DFT results

rock-salt scandium monoselenide (ScSe) [Fm$\bar{3}$m, no. 225]
functional: DFT (LDA)
mean linear thermal expansion coefficient at 300 K: 12.98 10⁻⁶/K
mean Grüneisen parameter at 300 K: 1.860
heat capacity at constant pressure at 300 K: 48.80 J/(mol K)
entropy at 298.15 K: 67.34 J/(mol K)

hexagonal lanthanum sesquioxide (La2O3) [P$\bar{3}$m1, no. 164]
functional: DFT-PBEsol
entropy at 298.15 K: 130.10 J/(mol K)
measured: standard entropy 127.3 J/(mol K) (298.15 K, evaluated compilation)

UV$_{2}$O$_{6}$ [P$\bar{3}$1m, no. 162]
functional: r2SCAN+U, harmonic, at constant volume
harmonic heat capacity at 298 K by r2SCAN+U: 179.1 J/(mol K)

AlBP$_{2}$ [P3m1, no. 156]
functional: DFT-PBEsol
entropy at 298.15 K: 67.68 J/(mol K)

Pt$_{2}$Al$_{3}$ [P$\bar{3}$m1, no. 164]
functional: DFT-PBEsol
lowest optical phonon at the zone centre (negative if imaginary): 111.3 cm⁻¹
mean linear thermal expansion coefficient at 300 K: 9.042 10⁻⁶/K
mean Grüneisen parameter at 300 K: 1.902
heat capacity at constant pressure at 300 K: 115.25 J/(mol K)
entropy at 298.15 K: 148.35 J/(mol K)

LuBi(BO$_{3}$)$_{2}$ [R$\bar{3}$, no. 148]
functional: PBEsol, harmonic
ratio of the lowest phonon gap's upper edge to its lower (1 if there is no gap) by PBEsol: 1.28
zero-point energy by PBEsol: 87.1 meV per atom
vibrational entropy at 298 K by PBEsol: 200 J/(mol K)
harmonic heat capacity at 298 K by PBEsol: 169 J/(mol K)

BeB2C2 [Pmc21]
functional: a learned potential, quasi-harmonic to first order, at constant pressure, on a structure that the potential relaxed and DFT didn't
heat capacity at constant pressure at 300 K by a learned potential: 56.0 J/(mol K)

ordered Cd$_{0.5}$Hg$_{0.5}$Te [P$\bar{4}$m2, no. 115]
functional: DFT-PBEsol
lowest optical phonon at the zone centre (negative if imaginary): 25.56 cm⁻¹
mean linear thermal expansion coefficient at 300 K: 5.417 10⁻⁶/K
mean Grüneisen parameter at 300 K: 0.573
heat capacity at constant pressure at 300 K: 49.00 J/(mol K)
entropy at 298.15 K: 100.82 J/(mol K)